Calculated properties

Task: estimate the vdW-DF2 result for Heusler Co2TiSn.
Answer: spin moment of Co 1.08 μB and spin moment of Ti 0.05 μB
Experimentally, it has an ordered moment of 1.03 μB (for Co, Moment per Co).

Task: estimate the optB86b-vdW result for trirutile CoSb2O6.
Answer: spin moment of Co 2.48 μB
When it is measured, the ordered moment is 3.3 μB (powder, for Co, neutron diffraction).